First-principles data

When TaNi2Cu in P4/mmm is calculated with MACE-MPA-0 (machine-learned potential), the heat of formation is -0.13 eV per atom. When Pb2ZnSnS4 in R-3m is calculated with HSE, the heat of formation is -0.48 eV per atom. When CaV3O8 in P21/m is calculated with r2SCAN+U, the heat of formation is -2.62 eV per atom. When TmPO4 in I41/amd is calculated with optB86b-vdW, the heat of formation is -3.21 eV per atom. As measured, it has a formation enthalpy of -1965 kJ/mol (powder, 298.15 K, oxide-melt solution calorimetry). We ran r²SCAN on ScNbFe2 in P4/mmm and found that its heat of formation is 0.04 eV per atom. We ran AM05 on HfZrW4 in F-43m and found that its heat of formation is -0.14 eV per atom. When RbKAsH in Cm is calculated with r2SCAN+rVV10, the heat of formation is -0.45 eV per atom. We ran r²SCAN on La6Rh3Cu in P21/m and found that its heat of formation is -0.53 eV per atom. We ran r²SCAN on Ca3Au3In in Cmcm and found that its heat of formation is -0.77 eV per atom. When TiTa4VW4 in R-3m is calculated with r²SCAN, the heat of formation is -0.04 eV per atom. We ran DFT-LDA on Mg3HgS3Se in Cm and found that its heat of formation is -1.08 eV per atom. When Cd3Hg2SeTe4 in R3m is calculated with HSE, the heat of formation is -0.48 eV per atom. When Y3BBi in Cmmm is calculated with r2SCAN+rVV10, the heat of formation is -0.57 eV per atom. We ran r²SCAN on Pt10In3Sn3 in R3m and found that its heat of formation is -0.41 eV per atom. When C18H18O4 in P-1 is calculated with r2SCAN+rVV10, the heat of formation is -0.20 eV per atom. When HfSiGe2O8 in Cmm2 is calculated with r2SCAN+rVV10 (remark: doubtful: it includes the strain energy of another functional's geometry), the heat of formation is -2.53 eV per atom.